Mg2ScTi3C2Sn2 (Fmmm) was studied in DFT-r2SCAN, where its volume equals 16.2 Å³ per atom. BaV<sub>3</sub>O<sub>8</sub> (barium vanadium oxide) (No. 12) (under biaxial strain of +2% in the (001) plane) was studied in DFT (LDA), where its net magnetic moment μ equals 0.08 μ_B/atom. BaYAgTe2Se (Cmcm) was studied in r2SCAN+rVV10, where its E<sub>f</sub> equals -1.61 eV atom⁻¹. Within DFT-r2SCAN, a Sr substitutional on Ti in MoSi2-type Ti<sub>2</sub>Pd (No. 139) (substitution level 1/18) is found to have a substitution energy of 3.29 eV. Within r2SCAN+rVV10 shifted to the HSE06 gap, cadmium diarsenide (No. 92) is found to have an ordinary index n<sub>o</sub> at 589 nm (E ⊥ c) of 4.22 and a real part of the refractive index for E ∥ c at 589 nm of 3.98. Within r2SCAN with spin–orbit coupling, Mg<sub>2</sub>SnNb<sub>2</sub>O<sub>8</sub> (magnesium tin niobium oxide) (No. 15) is found to have a r2SCAN E<sub>g</sub> w/ SOC of 2.61 eV. Within DFT-r2SCAN, ScZr2Co (Pnma) is found to have a mass per unit volume of 5.89 g/cm3, an E<sub>compound</sub> − E<sub>competing</sub> phases of 67 meV per atom, an atomisation energy per atom of 5.13 eV atom⁻¹ and a DOS at the Fermi level of 0.87 per eV per atom. Within DFT-HSE06, AgInTe2 (I-42d) (at 2 GPa) is found to have a softest optical mode frequency at q = 0 (negative if unstable) of 26.62 cm-1. hexagonal close-packed titanium was studied in DFT-PBEsol, where its volume equals 16.6 Å³ per atom. Experiment gives it a volume of 17.66 Å³/atom (diffraction). Sr4CrMoO8 (C2/m) was studied in r2SCAN+U, where its Mo a-axis RMS displacement at 298 K equals 0.051 Å, its root mean square displacement (RMSD) of Mo along the crystallographic b axis at 298 K equals 0.059 Å, its rms vibrational amplitude of molybdenum in the c direction at 298 K equals 0.051 Å, its O a-axis RMS displacement at 298 K equals 0.088 Å, its root mean square displacement (RMSD) of O along the crystallographic b axis at 298 K equals 0.083 Å and its rms vibrational amplitude of oxygen in the c direction at 298 K equals 0.088 Å. intermetallic Mg<sub>3</sub>Pd<sub>12</sub>Zn (No. 123) was studied in DFT-r2SCAN, where its Fermi-level density of states equals 0.95 per eV per atom. Within DFT-r2SCAN, a random solid solution of ZnSi<sub>0.75</sub>Ge<sub>0.25</sub>As<sub>2</sub> (No. 122) is found to have an energy of mixing of 0.8 meV per atom, an Ω (regular solution model) of 0.017 eV per shared site, a mass per unit volume of 4.86 g/cm3 and a unit-cell volume increase over the Vegard value of 0.0 %. Cl2 Cu2 I1 Tl1 (No. 11) was studied in r2SCAN+rVV10 shifted to the HSE06 gap, where its principal refractive index at 589 nm (axis inclined 45° to c) equals 2.26, its RI at 589 nm (along b) equals 2.30 and its refractive index at 589 nm in a direction 24° from the a axis equals 2.34. Within DFT-r2SCAN, vanadium diboride (No. 166) (uniaxial ε_[0001] = +1.6%, ε<sub>⊥</sub> = 0) (remark: without LO-TO splitting) is found to have a maximum zone-center phonon frequency (no LO-TO splitting) of 985 cm-1. PrCo2As2 (I4/mmm) was studied in DFT-r2SCAN, where its 4p-projected electron count per As site in the occupied bands equals 3.7 and its barycentre of the filled part of the As 4p band referenced to the Fermi energy equals -4.54 eV. Within DFT-r2SCAN, intermetallic VFeRu<sub>2</sub> (No. 225) is found to have a modulus of rigidity (G) of 125 GPa, an elastic modulus of 324 GPa, a Poisson's ratio of 0.29, a mass per unit volume of 9.67 g/cm3, a K of 256 GPa and an A^U of 0.01. Within DFT-HSE06, Rb<sub>4</sub>Au<sub>2</sub>BiP (rubidium gold bismuth phosphide) (No. 38) is found to have a theoretical band-gap energy of 1.62 eV. Ba2HgSe2F2 (P-4m2) was studied in DFT-HSE06, where its volume equals 25.2 Å³ per atom. Within DFT-r2SCAN, BaReH9 (P63/mmc) is found to have a static k value of 10.5. Within r2SCAN+rVV10, Fdd2 Sr3P4(100) on R3m GeTe(11-20) is found to have a shortest interfacial contact distance of 2.40 Å. CaYO2(O2) (Cm) was studied in DFT-r2SCAN, where its electron effective mass at 2° from the a axis equals 2.0 m₀, its b-axis electron effective mass equals 3.0 m₀ and its effective mass of electrons at an angle of 2° to the normal of the ab plane equals 17 m₀. Within DFT-r2SCAN, RbNa4Cu3F12 (Im-3) is found to have a nearest-neighbour Cu–F distance of 1.84 Å, a nearest-neighbour Na–F distance of 2.26 Å and a nearest-neighbour Rb–F distance of 3.00 Å. CaAu2Sn7 (I4/mmm) was studied in DFT-r2SCAN, where its lattice parameter a equals 4.702 Å, its c equals 23.74 Å, its mass per unit volume equals 8.005 g/cm3, its mean nearest-neighbour distance equals 2.998 Å, its minimum first-shell distance around Sn equals 2.896 Å and its distance from tin to the furthest atom in its first coordination sphere equals 3.419 Å. Within DFT-r2SCAN, intermetallic VCr<sub>3</sub> (No. 71) is found to have a (ρλ)_max (worst transport axis) of 17.8 ×10⁻¹⁶ Ω m². LiPuS2 (R-3m) was studied in DFT-r2SCAN, where its VB effective density of states at 300 K equals 1.4e+19 per cm³, its splitting between the top valence band and the next same-spin band equals 0.61 eV and its absolute energy difference between the majority- and minority-spin VBMs equals 2.05 eV. Within DFT-r2SCAN, Mg6Zn2In (Immm) is found to have a plasma energy ħω_p of 5.58 eV, a Fermi-surface rms average of v<sub>F</sub> of 8.53 ×10⁵ m/s, a ρ<sub>0λ</sub> product of 14.4 ×10⁻¹⁶ Ω m², a smallest principal plasma frequency of 5.31 eV, a maximum plasma frequency of 5.72 eV and a figure of merit ρλ along the optimal transport axis of 13.6 ×10⁻¹⁶ Ω m². Holes in lautite (CuAsS) (Pnma) was studied in HSE06 with spin–orbit coupling, where its peak relaxation-time-normalized power factor at 300 K with S at least 100 μV K⁻¹ in absolute value equals 4.5 ×10¹⁰ W/(m K² s) and its peak relaxation-time-normalized power factor at 600 K with S at least 100 μV K⁻¹ in absolute value equals 29 ×10¹⁰ W/(m K² s). intermetallic CsSrBi (No. 129) (at 3 GPa) was studied in DFT-r2SCAN, where its bulk modulus K equals 27 GPa. As2 Co2 O8 Pb1 (No. 148) was studied in DFT-HSE06, where its largest sphere-integrated Co moment magnitude equals 2.63 μ_B. Within DFT-r2SCAN, intermetallic Mg<sub>4</sub>Pt<sub>2</sub>Zn (No. 166) is found to have a mean Bader charge on magnesium atoms of 1.56 e, a mean Bader charge on platinum atoms of -2.93 e and a mean Bader charge on zinc atoms of -0.38 e. rubidium tetrachloromanganate(II) (No. 139) was studied in r2SCAN+U+rVV10, where its net magnetic moment μ equals 0.00 μ_B/atom. C<sub>15</sub>H<sub>12</sub>Br<sub>2</sub>N<sub>2</sub>O<sub>3</sub> (No. 9) was studied in r2SCAN+rVV10, where its electron DOS mass m<sub>de</sub> equals 3.8 m₀, its effective density of states in the conduction band at 300 K equals 1.8e+20 per cm³, its spacing of the two lowest CBs equals 0.00 eV, its valence-band hole effective mass equals 13 m₀, its m*<sub>DOS</sub>,h equals 6.7 m₀ and its VB effective density of states at 300 K equals 4.4e+20 per cm³.